Simulation summary

SnSTe (space group I212121), -2% uniaxial strain along [100] | HSE06 hybrid DFT | maximum first-shell Te–neighbour separation r_max 2.743 angstrom | average lateral strain 0.402 %
Tl3CdBr2Cl3 (space group #12) | r2SCAN+rVV10 | bulk modulus B0 22 GPa
YOF (yttrium oxyfluoride) (space group #14) | an estimate of Ce³⁺'s light (PBEsol ΔSCF and a learned potential's force constants) | estimated Ce³⁺ Stokes shift 0.19 eV | estimated bandwidth of each component of the Ce³⁺ emission doublet at 300 K 178 meV
α-quartz SiO2 (space group P3221), As on Si's site next to Mg on Si's site | r2SCAN meta-GGA | metastable (-1/-2) thermodynamic transition level above the valence band edge 5.58 eV